DFT results

At the GGA-PBEsol level, RbYS2 (R-3m) (+0.8% biaxial strain in the (0001) plane) shows a lattice parameter along the a axis of 4.050 angstrom, a cell length c of 22.55 angstrom, a crystallographic density D_x of 3.708 g/cm3, a ⟨d_NN⟩ of 2.885 angstrom, a minimum first-shell distance around S of 2.752 angstrom and a longest S–X distance (X = first-shell neighbor) of 2.752 angstrom. Experimentally, unstrained RbYS2 (R-3m) has a = 4.044 Å (X-ray diffraction).
At the GGA-PBEsol level, Nb (No. 229) (under an applied pressure of 1.5 GPa) shows a lattice parameter along the a axis of 3.263 angstrom, a crystallographic density D_x of 8.877 g/cm3, a ⟨d_NN⟩ of 2.826 angstrom, a minimum first-shell distance around Nb of 2.826 angstrom, a longest Nb–X distance (X = first-shell neighbor) of 2.826 angstrom and a relative change in volume ΔV/V_0 of -0.787 %. Experiment gives Nb (Im-3m) at ambient pressure a = 3.3 Å (293 K, X-ray diffraction). Experiment gives Nb (bc cubic, Im-3m) at ambient pressure a density of 8.57 g/cm³ (293 K).
According to GGA-PBEsol, Li3In2 (R-3m) has a lattice parameter along the a axis of 4.698 angstrom, a cell length c of 14.47 angstrom, a crystallographic density D_x of 4.512 g/cm3, a ⟨d_NN⟩ of 2.819 angstrom, a minimum first-shell distance around Li of 2.771 angstrom and a longest Li–X distance (X = first-shell neighbor) of 3.269 angstrom. Measurements on it find a = 4.748, c = 14.74 Å (diffraction).
According to GGA-PBEsol, ordered AlP₀.₅As₀.₅ (No. 115) ((001)-plane biaxial strain: +1%) has a lattice parameter along the a axis of 3.980 angstrom, a cell length c of 5.512 angstrom, a crystallographic density D_x of 3.040 g/cm3, a ⟨d_NN⟩ of 2.407 angstrom, a minimum first-shell distance around As of 2.449 angstrom and a longest As–X distance (X = first-shell neighbor) of 2.449 angstrom.
According to GGA-PBEsol, a substitutional Ca impurity at the Y site in Sc₂YN₃ (No. 12) (substituted fraction x = 1/5) has a lattice parameter along the a axis of 5.658 angstrom, a lattice constant b of 9.764 angstrom, a cell length c of 3.241 angstrom, a mean dopant–neighbour distance over the 6 closest atoms of 2.389 angstrom and a ΔV_atom/V_atom of -0.100 %.
According to GGA-PBE, Cs₄HFBr₂ (No. 65) ((010)-plane biaxial strain: -2.4%) has a lattice parameter along the a axis of 11.49 angstrom, a lattice constant b of 12.69 angstrom, a cell length c of 4.074 angstrom, a crystallographic density D_x of 3.978 g/cm3, a ⟨d_NN⟩ of 3.139 angstrom and a minimum first-shell distance around Cs of 2.899 angstrom.
At the GGA-PBEsol level, AlB2-type VB₂ shows a lattice parameter along the a axis of 2.981 angstrom, a cell length c of 2.988 angstrom, a crystallographic density D_x of 5.242 g/cm3, a ⟨d_NN⟩ of 1.907 angstrom, a minimum first-shell distance around V of 2.279 angstrom and a longest V–X distance (X = first-shell neighbor) of 2.279 angstrom. In experiments on it, a = 2.998, c = 3.057 Å (AlB2 type) and the density is 5.05 g/cm³.
At the PBE+D3(BJ) level, ReSTe (R3m) (at 1.5 GPa) shows a lattice parameter along the a axis of 3.212 angstrom, a cell length c of 19.34 angstrom, a crystallographic density D_x of 9.968 g/cm3, a ⟨d_NN⟩ of 2.492 angstrom, a minimum first-shell distance around S of 2.349 angstrom and a longest S–X distance (X = first-shell neighbor) of 2.349 angstrom.
According to GGA-PBEsol, In₂ScYN₄ (No. 160) has a lattice parameter along the a axis of 3.314 angstrom, a cell length c of 31.92 angstrom, a crystallographic density D_x of 6.886 g/cm3 and a ⟨d_NN⟩ of 2.310 angstrom.
According to r²SCAN, WTiC (No. 156) has a lattice parameter along the a axis of 2.997 angstrom, a cell length c of 4.817 angstrom, a crystallographic density D_x of 10.80 g/cm3 and a ⟨d_NN⟩ of 2.116 angstrom.
At the GGA-PBEsol level, Zn2SSe (P3m1) (-1.5% biaxial strain in the (0001) plane) shows a lattice parameter along the a axis of 3.817 angstrom, a cell length c of 6.431 angstrom, a crystallographic density D_x of 4.949 g/cm3, a ⟨d_NN⟩ of 2.335 angstrom, a minimum first-shell distance around Se of 2.393 angstrom and a longest Se–X distance (X = first-shell neighbor) of 2.436 angstrom.
According to GGA-PBEsol, Sr₂NH (No. 166) has a lattice parameter along the a axis of 3.766 angstrom, a cell length c of 18.73 angstrom, a crystallographic density D_x of 4.120 g/cm3 and a ⟨d_NN⟩ of 2.622 angstrom.